DFT results

## BN in F-43m, #216, vacancy–O defect pair (V_N–O_N)
HSE06 hybrid DFT results
remark: O_N–v_N can rearrange into a lower defect; v_N can rearrange into a lower defect
binding energy (positive if they attract) (Fermi level at the valence band's top): -1.86 eV
binding energy (positive if they attract) (Fermi level at mid-gap): -0.73 eV
binding energy (positive if they attract) (Fermi level at the conduction band's bottom): 1.80 eV
binding energy (positive if they attract) (between neutral defects): 3.27 eV

## gamma-MoBi2O6
r2SCAN meta-GGA results
electron mass (along c): 1.0 m_e
electron mass (along a): 2.2 m_e
electron mass (along b): 26 m_e

## CeAg2KI6 in R-3, #148
r²SCAN+U results
formation energy: -1.11 eV per atom

## Rh2CrV in P4/mmm, #123
r2SCAN meta-GGA results
unscreened plasma energy of free electrons: 4.28 eV
least unscreened plasma energy over polarisations: 4.20 eV
lowest plasmon: 11.19 eV
plasmonic quality −ε1/ε2 at 633 nm: 0.22
sunlight absorbed by an opaque piece: 31 %
daylight through a 10 nm film: 10 %

## PdFe15Rb16F48 in Fmmm, #69
r²SCAN+U results
density: 4.56 g/cm³
energy above competing phases: 23 meV/atom

## Sr5Al2As6 in Pbam, (041) surface, ending in Al over As, from the bulk band edges
HSE06 hybrid DFT results
surface electron affinity: 2.94 eV

## Y4Ni2In5 in P2/m
r2SCAN meta-GGA results
remark: metallic, and in good metals electrons carry most of the heat
bulk over shear modulus: 2.01
longitudinal sound speed: 4.11 km/s
transverse sound speed: 2.25 km/s
mean sound speed: 2.50 km/s
Debye temperature: 261 K
minimum lattice thermal conductivity: 0.59 W/(m K)

## CdMg2O3 in P-3m1, #164, under an applied pressure of 4 GPa
DFT (PBEsol) results
lowest optical phonon at the zone centre (negative if imaginary): 131.4 cm⁻¹
mean lattice thermal conductivity at 300 K: 11.14 W/(m K)
lattice thermal conductivity across the c axis at 300 K: 12.35 W/(m K)
mean lattice thermal conductivity at 300 K with a single isotope of each element: 11.53 W/(m K)

## Pm-3m MgAg(100) on Pnma SrY2O4(001)
r²SCAN+rVV10 with HSE06 band edges results
remark: this method failed a lab check: a barrier's change between two metals on one substrate
electron barrier: 0.625 eV
hole barrier: 4.68 eV

## NiIrB in Fdd2
r2SCAN meta-GGA results
resistivity times mean free path along worst axis: 22.9 ×10⁻¹⁶ Ω m²
spin polarisation of current: 18 %

## PdFe3P8 in P2/m, #10
r2SCAN meta-GGA results
states at the Fermi level: 0.12 per eV per atom

## In4SnBi2Te in P4mm
r²SCAN+rVV10 results
barrier to sliding: 15.36 meV/Å²
barrier to sliding, at the harder gap if there are two: 15.36 meV/Å²

## Zn2Au4MgLa in R-3m, #166
r2SCAN meta-GGA results
bulk modulus: 92 GPa

## Mo2O5 in Pmmn, at 600 K
r²SCAN+U+rVV10 results
lattice thermal conductivity within one 100 nm grain (a): 5.2 W/(m K)
lattice thermal conductivity within one 100 nm grain (b): 3.6 W/(m K)
lattice thermal conductivity within one 100 nm grain (c): 3.9 W/(m K)

## CrPTe in P2_13, #198
r2SCAN meta-GGA results
site moments (Cr): 2.89 μB
site moments (P): -0.15 μB
site moments (Te): -0.06 μB

## Na4GeO4 in P-1, S substituting for O (site 2 of 4), 1 in 16
MACE-MPA-0 (machine-learned potential) results
substitution energy: 2.48 eV

## Zr3TaIn2C2 in P3m1
DFT (PBEsol) results
bulk modulus: 138 GPa

## Bi2CaTe4 in R-3m, #166, temperature: 600, bands: hse06, doping: 21
Boltzmann transport at a constant relaxation time (r²SCAN's bands fitted to HSE06's, with spin-orbit coupling) results
peak power factor with electrons at 600 K for 10 fs: 5.7 μW/(cm K²)
peak power factor with electrons at 600 K for 10 fs along the best axis: 7.8 μW/(cm K²)
ratio of the best axis's peak power factor with electrons at 600 K to the worst axis's at that doping: 4.9
Seebeck coefficient with 10²¹ holes per cm³ at 600 K from the bands alone: 28 μV/K
conductivity mass with 10²¹ holes per cm³ at 600 K: 1.22 mₑ
complexity factor with 10²¹ holes per cm³ at 600 K: 0.2

## Hg3ZnS2Te2 in Amm2
r2SCAN meta-GGA results
highest zone-centre vibration of the computed cell: 243.7 cm⁻¹

## CrGdF6 in R-3, #148
r²SCAN+U results
nearest neighbours (Cr–F): 1.91 Å
nearest neighbours (Gd–F): 2.23 Å

## BaPa2O6 in P-3m1
r2SCAN meta-GGA results
electron density of states mass: 23 m_e
effective density of conduction states at 300 K: 2.8e+21 per cm³
distance to the next conduction band: 0.00 eV
hole mass: 2.5 m_e
hole density of states mass: 7.8 m_e
effective density of valence states at 300 K: 5.4e+20 per cm³

## InPb5Te4 in I4/mmm, #139
r²SCAN+rVV10, from the Fermi surface results
mean plasma frequency: 4.32 eV

## SrO4 in C2/c, #15
DFT-LDA results
formation energy: -1.45 eV per atom

## CeBS3 in Pna2_1, #33
r2SCAN meta-GGA results
volume: 20.8 Å³ per atom
measured: volume 20.45 Å³/atom (298 K, diffraction)